Computed values

| Crystal | Space group | Case | Theory | Remark | Result | experiment |
|---|---|---|---|---|---|---|
| BiIn₂ | P6₃/mmc, hexagonal | - | r2SCAN+rVV10 | - | shear modulus 11 GPa; Young's modulus 32 GPa | - |
| Zn₂Cu₂Ni₅ | C2/m, monoclinic | - | r2SCAN | - | states at the Fermi level 0.77 per eV per atom | - |
| CaGa₂Se₄O₁₂ | P1̄, triclinic | - | r2SCAN | - | gap slope with pressure -21.2 meV/GPa; calculated gap slope with log volume 1.31 eV; calculated least direct gap slope with log volume 1.32 eV; hydrostatic bulk modulus 61.6 GPa | - |
| Mn₄CaSi₅O₁₅(11̄1) surface | P1̄, triclinic | O-terminated, with Mn (out of MnSiO₂), O (out of MnO), Mn (out of MnO), SiO₂ (out of MnSiO₂), O and O beneath, from the bulk band edges | HSE06 | - | surface electron affinity 1.77 eV | - |
| Gd₆C₃Cl₅ | C2/m, monoclinic | - | r2SCAN | - | elastic constant (C46) -5.0 GPa | - |
| chalcopyrite AlGaP₂ | - | Al self-interstitial (Alᵢ) | r2SCAN with HSE06 band edges | - | transition level above valence band (+1/0) 2.24 eV; transition level below conduction band (+1/0) 0.05 eV | - |
| AlZn₂La₂Ca₂ | R3̄m, rhombohedral | 2 + 2 superlattice | PBEsol | - | density of states within about 0.4 eV of the Fermi level 1.029 states/eV per atom | - |
| manganese carbonate | P2/c, monoclinic | at 300 K | r2SCAN+U | - | lattice thermal conductivity 4.1 W/(m K); isotopically pure lattice thermal conductivity 4.1 W/(m K); lattice thermal conductivity in 100 nm grains 3.3 W/(m K); lattice thermal diffusivity 1.7 mm²/s; isochoric heat capacity 2.46 MJ/(m³ K); heat capacity weighted anharmonic linewidth percent of frequency 3.2 | MnCO3 (R-3c): thermal conductivity = 3.85 W/(m K) (polycrystal, 97% dense, 304 K, measured on a machined disk) |
| PbCdK₂(001) surface | Cmcm, orthorhombic | terminated by half a layer of Cd, with K₂Pb beneath, from the bulk band edges | r2SCAN | - | surface ionization energy 3.03 eV | - |
| Sc4InC2S | P-6m2 | (11-20) surface, 8.4 Å film | PET-OMat-S (machine-learned potential) | - | surface energy 1.40 J/m² | - |
| SnGa₂Ir | Cmcm, orthorhombic | - | r2SCAN | - | states at the Fermi level 0.29 per eV per atom | - |
| Ga₃Cr₂V₄C₃ | C2/c, monoclinic | - | r2SCAN | - | net moment 0.00 μB per atom | - |
| Al₃Au₄MgLa₂ | P4̄m2, tetragonal | - | r2SCAN | - | colour CIELAB (L*) 80; colour CIELAB (a*) -2; colour CIELAB (b*) 7; colour CIELAB (C*) 8 | - |
| ScY₃O₆(110) surface | Cmc2₁, orthorhombic | O-terminated, with YO beneath | r2SCAN | - | empty surface states below conduction bottom 0.27 eV; tensile surface stress averaged over directions -0.4 N/m | - |
| ZnAg₄La₅ | P4/mmm, tetragonal | - | r2SCAN | - | elastic constant (C11) 73.0 GPa; elastic constant (C12) 43.5 GPa; elastic constant (C13) 44.4 GPa; elastic constant (C33) 72.0 GPa; elastic constant (C44) 24.2 GPa; elastic constant (C66) 26.0 GPa | - |
| Al₂CrV₅ | I4/mmm, tetragonal | - | r2SCAN | - | shear modulus 97.5 GPa; Young's modulus 242 GPa; Poisson ratio 0.24; density 5.50 g/cm³; hydrostatic bulk modulus 154 GPa; universal anisotropy index 0.17 | - |
| dithallium tritelluride | Cc, monoclinic | - | HSE06 | - | calculated least direct gap 1.23 eV | Tl2Te3 (C2/c): band gap = 0.7 eV |
| bismuth dioxide | C2/c, monoclinic | Bi 4f core level, reference: bismuth, in space group 166 | r2SCAN | - | binding energy from the valence band top 156.63 eV; binding energy shift -0.37 eV; initial state part of the shift -1.44 eV; screening part of the shift 1.08 eV | - |
| Mo₂La₂O₇ | Pnnm, orthorhombic | - | r2SCAN+U | - | volume 13.4 Å³ per atom | volume = 13.05 Å³/atom (diffraction) |
| In₂ScFeO₆ | R3, rhombohedral | at 600 K | r2SCAN+U | - | lattice thermal conductivity (a) 5.3 W/(m K); lattice thermal conductivity (b) 5.3 W/(m K); lattice thermal conductivity (c) 5.2 W/(m K) | - |
| ferroelectric orthorhombic zirconia | - | As replacing Zr (AsZr) | DD-RSH-CAM | - | transition level above valence band (+1/-1) 3.20 eV; transition level below conduction band (+1/-1) 3.24 eV | - |
| β-zirconium nitride bromide | - | missing N atom (VN) | r2SCAN+rVV10 with HSE06 band edges | further charges may be stable | unpaired electrons (charge +3) 0.00; unpaired electrons (charge +2) 1; unpaired electrons (charge +1) 0.00 | - |
| BeZn₃S₄ | I4̄2m, tetragonal | H in an interstitial position (Hᵢ) | DD-RSH-CAM | - | transition level above valence band (+1/-1) 2.60 eV; transition level below conduction band (+1/-1) 2.08 eV | - |
| Zn₅Pt₄Rh | P4/mmm, tetragonal | - | r2SCAN | - | resistivity times mean free path along worst axis 23.6 ×10⁻¹⁶ Ω m² | - |
| Ga₂AuCu₃Ca₄ | Cm, monoclinic | - | rev-vdW-DF2 | - | density of states within about 0.2 eV of the Fermi level 0.523 states/eV per atom | - |
| AlMn₃Sc₂ | R3̄m, rhombohedral | - | PBEsol | - | volume 14.2 Å³ per atom | - |
| KNaPuBr6 | P-31c | - | r2SCAN+U | - | magnetisation 0.14 T | - |
| ZnCo₃P₄O₁₄ | P2₁/c, monoclinic | - | r2SCAN+U | - | mean Bader basin volume (Zn) 10.5 Å³; mean Bader basin volume (Co) 9.3 Å³; mean Bader basin volume (P) 2.8 Å³; mean Bader basin volume (O) 13.2 Å³ | - |
| La₆Si₇Br₃ | Pmmn, orthorhombic | - | r2SCAN | - | states at the Fermi level 0.25 per eV per atom | - |
| Ta2VO6 | P42/mnm | - | r2SCAN+rVV10 | - | energy of formation -3.02 eV per atom | - |
| BaPH | R3m, rhombohedral | - | PBEsol | - | elastic constant C13 23.75 GPa; elastic constant C33 46.76 GPa; elastic constant C44 26.49 GPa; Poisson's ratio (Hill average) 0.269; longitudinal speed of sound in a polycrystal 3.938 km/s; transverse speed of sound in a polycrystal 2.213 km/s | - |
| Ni₅Mn₄ | I4/mmm, tetragonal | -1.5% biaxial strain in the (001) plane | PBEsol | not the ground state | density of states within about 0.2 eV of the Fermi level 0.949 states/eV per atom; spin polarisation near the Fermi level 60.62 %; largest spin moment on one atom 2.802 μB; energy relative to the unstrained cell 4.189 meV/atom; mean in-plane stress, positive in tension -4.174 GPa | - |